Calculations on the (110) facet of RuZn4 [I4/m, tetragonal] (13.2 Å film) with rev-vdW-DF2 yield a density of states within about 0.2 eV of the Fermi level of 0.388 states/eV per atom.

Calculations on the (111) facet of FeBeB [Cmcm, orthorhombic] with r2SCAN meta-GGA yield a surface energy of 2.15 J/m2.

Calculations on Dy2Zn17 [P6_3/mmc, hexagonal] with r2SCAN meta-GGA yield a volume of 15.4 Å³/atom. When it is measured, the volume is 16.04 Å³/atom (diffraction).

With r2SCAN+rVV10, we obtain for LiGaPaBr6 [P-31c, trigonal] a sizes of spin moments (with spin-orbit coupling, Pa) of 0.90 μB and a net spin moment (with spin-orbit coupling) of 0.93 μB per formula unit.

With a learned potential, on a structure that the potential relaxed and DFT didn't, we obtain for Mo4Cr4Tc4Si23 [P1, triclinic] a volume by a learned potential, on a structure that it relaxed and DFT didn't of 12.80 Å³ per atom, a formation energy by a learned potential, on a structure that it relaxed and DFT didn't of -0.385 eV per atom and an energy above rivals by a learned potential, on a structure that it relaxed and DFT didn't of 46 meV per atom.

With r2SCAN meta-GGA, we obtain for Hf5Pd3 [P4/mmm, tetragonal] a volume of 19.1 Å³/atom.

With HSE06 hybrid DFT, we obtain for MgZr(BO3)2 [R-3, rhombohedral] a theoretical least direct gap of 6.17 eV.

With r2SCAN+D3, we obtain for a-As39Sb7Se54 (remark: a learned potential made the glass) a formation energy of -0.044 eV/atom.

Calculations on InPO4·2H2O [P2_1/c, monoclinic] with r2SCAN meta-GGA yield an elastic constant (C11) of 105 GPa, an elastic constant (C12) of 49.4 GPa, an elastic constant (C13) of 25.5 GPa, an elastic constant (C22) of 102 GPa, an elastic constant (C23) of 29.1 GPa and an elastic constant (C33) of 119 GPa.

Calculations on SZO (SrZrO3) [Cmcm, orthorhombic] with HSE06 hybrid DFT yield an electronic permittivity of 4.01, a lowest optical vibration at Γ of -82 cm⁻¹ and a highest vibration at Γ, with the longitudinal shift of 810 cm⁻¹.

Calculations on BaRh2Ge2 [I4/mmm, tetragonal] with r2SCAN meta-GGA yield an electrons per atom (filled shells, Ba 5p) of 6.0, a band centre from the Fermi level (filled shells, Ba 5p) of -13.87 eV, an electrons per atom (filled shells, Rh 4d) of 8.4, a band centre from the Fermi level (filled shells, Rh 4d) of -2.96 eV, an electrons per atom (filled shells, Ge 4s) of 1.5 and a band centre from the Fermi level (filled shells, Ge 4s) of -8.96 eV.

Calculations on TlBiSe2 [R3m] with r2SCAN meta-GGA yield a lowest optical phonon at the zone centre (negative if imaginary) of 39.07 cm⁻¹.

Calculations on AcP5 [P21/m] with HSE06 hybrid DFT yield a theoretical band gap of 0.49 eV.

With r2SCAN meta-GGA, we obtain for Hf4TlInPbB2N [R3m, rhombohedral] a mean surface energy of the equilibrium shape of 0.64 J/m², a share of the equilibrium shape on its main form of face of 72 %, a flatness of the equilibrium shape of 4.64, an elongation of the equilibrium shape of 1, a sphericity of the equilibrium shape of 0.63 and a formation energy of a 5 nm particle of -0.623 eV per atom.

Calculations on interstitial S in KCuS [Pnma] with r2SCAN+rVV10 with HSE06 band edges (remark: further charges may be stable) yield a unpaired electrons (charge 0) of 0.00, a unpaired electrons (charge -1) of 1 and a unpaired electrons (charge -2) of 0.00.

Calculations on ErMgInS4 [Imma, orthorhombic] with r2SCAN meta-GGA (remark: 4f levels left out) yield an energy above hull of 18 meV/atom and a density of 4.47 g/cm³.